DFT results

Q: What does r2SCAN+U and HSE06 give for F4 Fe1 K2 in I4/mmm, tetragonal?
A: The electronic permittivity is 2.04, the ionic permittivity is 6.22, the refractive index is 1.43, the birefringence is 0.011, the reflectance below the gap is 0.031 and the electronic polarisability is 6.90 Å³ per formula unit.

Q: What does rVV10 give for FeNb2S6 in Cm (remark: doubtful)?
A: The hole mass (harmonic mean over directions) is 2.142 m_e.

Experiment gives Mg1 O6 Ta2 (P42/mnm) a band gap of 4.28 eV (absorption edge in optical transmission).
Q: What does HSE06 give for Mg1 O6 Ta2 in P4₂/mnm, tetragonal?
A: The calculated band gap is 4.44 eV.

Task: estimate the r2SCAN result for Cu3 Ge2 Sc3 Si1 in P6̄2m, hexagonal.
Answer: electrons per atom (filled shells, Sc 3d) 1.9, band centre from the Fermi level (filled shells, Sc 3d) -2.35 eV, electrons per atom (filled shells, Cu 3d) 9.7, band centre from the Fermi level (filled shells, Cu 3d) -3.53 eV, electrons per atom (filled shells, Ge 4s) 1.4 and band centre from the Fermi level (filled shells, Ge 4s) -9.21 eV

Q: What does r2SCAN with HSE06's shift give for amorphous Ge₇As₂₅Sb₆Te₆₂ (at.%) (remark: a learned potential made the glass; this method failed a lab check: Tauc gap, between like materials)?
A: The calculated Tauc gap is 0.611 eV.

Task: estimate the r2SCAN+U result for B2 Ca1 Fe2 O7 in R32, rhombohedral.
Answer: hole mass (in the ab plane) 5.4 m_e and hole mass (along c) 22 m_e

Q: What does r2SCAN+rVV10 give for NiSi₂(110)/1L-WSi₂N₄?
A: The unrelaxed work of separation is 0.339 J/m², the spacing is 3.47 Å, the work function of the contact is 4.802 eV and the change of vacuum level on adding the sheet is -0.382 eV.

Q: What does r2SCAN give for the C2 Hf1 Nb1 (0001) surface in R3̄m, rhombohedral (terminated by a half layer of Nb, with C beneath)?
A: The outer atoms move out from slab middle (Nb) is -0.29 Å.

Task: estimate the r2SCAN, under hydrostatic pressure result for Cs2 K1 O6 Os1 in Fmm2, orthorhombic.
Answer: bulk modulus under hydrostatic pressure 38 GPa

Experiment gives Ba3 O8 P2 (R-3m) a volume of 14.64 Å³/atom (diffraction).
Task: estimate the r2SCAN+rVV10 result for Ba3 O8 P2 in R3̄m, rhombohedral.
Answer: volume 14.5 Å³/atom

Q: What does r2SCAN+rVV10 give for the S2 Te1 Zn3 (010) surface in Cc, monoclinic?
A: The surface ionization energy is 5.87 eV.

Q: What does r2SCAN give for Al7 Fe4 Nb1 in P4/mmm, tetragonal?
A: The volume is 13.7 Å³/atom.

Q: What does r2SCAN+rVV10 give for B4 H16 Li1 Y1 in P4̄2m, tetragonal?
A: The hole mass (in the ab plane) is 2.3 m_e and the hole mass (along c) is 2.2 m_e.

Q: What does HSE06 give for Ca2 La1 Ni1 Sr1 in P4/mmm, tetragonal?
A: The lowest optical phonon at the zone centre (negative if imaginary) is 58.49 cm⁻¹.

Task: estimate the Meep, on PBEsol result for YScS2 in R-3m (gap: HSE06).
Answer: mask's difference in best focus between two pitches 5.4 nm and contrast of the mask's dense lines 97.6 %

Task: estimate the r2SCAN result for the Ge2 Sc1 (010) surface in Cmmm, orthorhombic.
Answer: surface energy 0.38 J/m2

Task: estimate the r2SCAN result for Au1 Ga1 Sr1 in P6̄m2, hexagonal.
Answer: bulk modulus 54 GPa

Task: estimate the r2SCAN+rVV10 with HSE06 band edges result for a F_Se center in wurtzite MgSe in P6₃mc, hexagonal.
Answer: transition level above valence band (+1/0) 2.86 eV, transition level below conduction band (+1/0) 0.82 eV, transition level above valence band (0/-1) 3.23 eV and transition level below conduction band (0/-1) 0.46 eV

Task: estimate the r2SCAN+rVV10 result for Ge1 In1 Se3 in P3̄1m, trigonal.
Answer: bulk modulus 32 GPa

Q: What does r2SCAN with HSE06 band edges give for C on O's site in α-PbO2-type SnO2 in Pbcn (remark: further charges may be stable)?
A: The transition level above valence band (0/-1) is 2.98 eV and the transition level below conduction band (0/-1) is 0.15 eV.

Q: What does r2SCAN + SOC give for free holes in B2 Cr1 Ta2 in P4/mbm, tetragonal (remark: The undoped crystal's own electrons and holes change the coefficient by 10 μV/K or more up to 10²¹ per cm³ at 300 K, up to 10²¹ at 600 K and up to 10²¹ at 900 K, and the second set's often at heavier doping and lower temperature too. Those values hang on the overlap, and on giving electrons and holes the same relaxation time. r2SCAN can close a real gap)?
A: The Seebeck coefficient at 300 K (doping 1e+18 per cm³) is 5 μV/K, the Seebeck coefficient at 300 K (doping 1e+19 per cm³) is 5 μV/K, the Seebeck coefficient at 300 K (doping 1e+20 per cm³) is 6 μV/K and the Seebeck coefficient at 300 K (doping 1e+21 per cm³) is 15 μV/K.

Task: estimate the r2SCAN+rVV10 result for Bi2 Ca1 Mg2 in P3̄m1, trigonal.
Answer: rms displacement along one axis at 0 K (Ca) 0.058 Å, rms displacement along one axis at 0 K (Mg) 0.062 Å and rms displacement along one axis at 0 K (Bi) 0.036 Å

Task: estimate the r2SCAN result for Al2 Co1 Ir2 Ni1 Ti2 in P4̄m2, tetragonal.
Answer: formation energy -0.88 eV/atom

Q: What does r2SCAN give for Ca1 Fe2 Ge3 in Cmcm, orthorhombic?
A: The mean spins with what they induce (Fe) is 2.01 μB.